Q: What does PET-OMat-S (machine-learned potential) give for AlGa3N3P in R3m, no. 160?
A: The enthalpy of formation is -0.5 eV/atom.

Task: estimate the r2SCAN shifted to the HSE06 gap result for HgLiO4P in P-421m, no. 113.
Answer: ordinary index n_o at 589 nm (E ⊥ c) 1.84 and refractive index n_c at 589 nm 1.75

Task: estimate the r²SCAN result for AgAs2Na5S8 in Pm, no. 6.
Answer: cell volume per atom 26 Å3/atom

Q: What does r2SCAN+U give for potassium tin molybdenum fluoride (KSnMoF6) in P3, no. 143?
A: The enthalpy of formation is -2.7 eV/atom.

Task: estimate the r²SCAN result for CuAu-ordered CuInS2.
Answer: bulk modulus K 74 GPa
When CuInS2 (I-42d) is measured, the bulk modulus is 75 GPa.

Q: What does HSE06 give for Ge6SnTe8 in R-3, no. 148?
A: The computed E_g^dir is 0.495 eV.

Task: estimate the r²SCAN result for magnesium iridium boride (MgIr3B2) in P6/mmm, no. 191.
Answer: free-carrier plasma energy without interband screening 4.80 eV, lowest plasmon frequency 23.39 eV, percentage of solar radiation absorbed by an opaque slab 51 %, visible light transmittance of a 10 nm film 27 %, hyperbolic bandwidth 0.00 eV and average interband dielectric loss factor ε″ over the 800–2500 nm band 14

Task: estimate the r2SCAN+U result for CoKO8S2 in P-1, no. 2.
Answer: mean atoms-in-molecules (AIM) basin volume for K 20.3 Å^3, mean atoms-in-molecules (AIM) basin volume for Co 7.5 Å^3, mean atoms-in-molecules (AIM) basin volume for S 3.5 Å^3 and mean atoms-in-molecules (AIM) basin volume for O 15.2 Å^3

Q: What does r²SCAN give for intermetallic Y2Mg3In4 in Cmce, no. 64?
A: The unscreened plasma frequency is 3.32 eV, the rms band velocity at the Fermi level is 4.83 ×10⁵ m/s, the ρ_0 × λ is 23.2 ×10⁻¹⁶ Ω m², the lowest plasma frequency ω_p is 2.58 eV, the maximum plasma frequency is 3.75 eV and the resistivity × MFP along the best axis is 18.5 ×10⁻¹⁶ Ω m².

Q: What does r²SCAN give for F6In2Si in P-3m1, no. 164?
A: The number of 2p electrons per fluorine atom in filled states is 5.6 and the occupied F 2p band centre relative to the VBM is -4.16 eV.

Q: What does HSE06 give for intermetallic Co5In2Ni in R3m, no. 160 (biaxially strained by +2% in the (10-10) plane)?
A: The net magnetic moment μ is 1.3 μ_B/atom.

Task: estimate the r2SCAN+rVV10 result for amorphous Se95Si5 (remark: a learned potential made the glass; this method failed its lab check; its conductivities tend to be low).
Answer: κ_AF(100 K) 0.122 W m⁻¹ K⁻¹, κ_AF(150 K) 0.127 W m⁻¹ K⁻¹, κ_AF(200 K) 0.129 W m⁻¹ K⁻¹, κ_AF(250 K) 0.131 W m⁻¹ K⁻¹, κ_AF(400 K) 0.132 W m⁻¹ K⁻¹ and κ_AF(500 K) 0.132 W m⁻¹ K⁻¹

Task: estimate the r²SCAN result for intermetallic YAu6In in Pmm2, no. 25.
Answer: number of 4d electrons per yttrium atom in filled states 2.2, yttrium 4d band centre (filled states only, Fermi level at zero) -3.51 eV, number of 5d electrons per gold atom in filled states 9.7, gold 5d band centre (filled states only, Fermi level at zero) -4.75 eV, number of 5s electrons per indium atom in filled states 1.3 and indium 5s band centre (filled states only, Fermi level at zero) -6.30 eV

Task: estimate the r2SCAN+U result for lithium cadmium molybdenum fluoride (LiCdMoF6) in P-31c, no. 163.
Answer: effective density of states for holes at T = 300 K 5.6e+20 per cm³, spacing between the uppermost valence band and the next one of like spin 0.00 eV and separation of the valence-band edges of the two spin channels 2.76 eV

Q: What does r2SCAN and r2SCAN+rVV10 give for TiS3 in Cmcm?
A: The static dielectric constant κ is 13.

Q: What does r2SCAN, with independent particles give for ZrFe3Si2 in C2/m?
A: The extinction coefficient κ of the film at a wavelength of 193 nm is 2.05 and the refractive index n of the film at 193 nm is 1.91.

Task: estimate the r²SCAN result for Ti3As in P42/n.
Answer: number of 3d electrons per titanium atom in filled states 3.0, titanium 3d band centre (filled states only, Fermi level at zero) -1.34 eV, number of 4s electrons per arsenic atom in filled states 1.5, arsenic 4s band centre (filled states only, Fermi level at zero) -12.16 eV, number of 4p electrons per arsenic atom in filled states 3.9 and arsenic 4p band centre (filled states only, Fermi level at zero) -4.34 eV

Task: estimate the LDA result for silver copper antimonide (AgCuSb) in F-43m, no. 216.
Answer: density of states within about 0.2 eV of the Fermi energy 0.339 states/eV per atom and mean carrier speed at the Fermi energy 9.916 10⁵ m/s

Q: What does PBEsol give for Cd4S3Se3Zn2 in P3m1, no. 156?
A: The lowest q = 0 optical phonon frequency ν_opt (minus sign if imaginary) is 23.78 cm-1.

Task: estimate the r2SCAN+rVV10 result for Ba3SnO(100) grown on AlO2H(100) (remark: this method failed a lab check: work of separation).
Answer: ideal work of separation (W_sep) 0.59 J m⁻²

Q: What does r²SCAN give for BePd on InAlAs2(001)?
A: The interface energy per unit area is 0.59 J m⁻².

Q: What does r2SCAN with HSE06 band edges give for the ZrSi/InAlAs2(001) contact (remark: this method failed a lab check: a barrier's change between two contacts on one III–V crystal; this method failed a lab check: a barrier's change between two nitrides or other such compounds on Si or Ge)?
A: The barrier height Φ_Bn is 0.54 eV and the barrier height Φ_Bp is 0.82 eV.

Q: What does HSE06+BSE give for zircon-type BiO4V?
A: The electron–hole binding energy of the lowest direct excitonic state is 0.470 eV, the photon energy of the first optically allowed exciton resonance is 3.276 eV and the index of refraction n at a wavelength of 589 nm accounting for electron-hole attraction is 2.468.
As measured, BiO4V (phase not stated) has a refractive index of 2.45 (single crystal, at 670 nm, mean refractive index).

Q: What does optB86b-vdW give for intermetallic PtHg2 in P4/mmm, no. 123?
A: The longitudinal sound speed c_l is 3.02 km s⁻¹, the transverse acoustic velocity is 1.38 km s⁻¹ and the characteristic Debye temperature Θ is 160 K.
In the lab, it shows a Debye temperature of 167 K (tetragonal, from recoil-free fraction, two-phase HgPt + Hg2Pt sample, 199Hg Mössbauer spectroscopy).